First-principles data

At the r²SCAN+rVV10, harmonic level, CsCl (Amm2) shows a lowest optical phonon at Γ (negative if imaginary) by r2SCAN of -12 cm⁻¹, a highest phonon at Γ without the LO shift by r2SCAN of 154 cm⁻¹, a lowest phonon among the waves that double the cell (negative if imaginary) by r2SCAN of -13 cm⁻¹, a most imaginary phonon (negative, or 0 if there is none) by r2SCAN of -13 cm⁻¹ and a top of the phonon spectrum by r2SCAN of 172 cm⁻¹. When CsCl (Pm-3m) is measured, the highest zone-centre phonon is 101 cm⁻¹ (film, far-infrared transmission).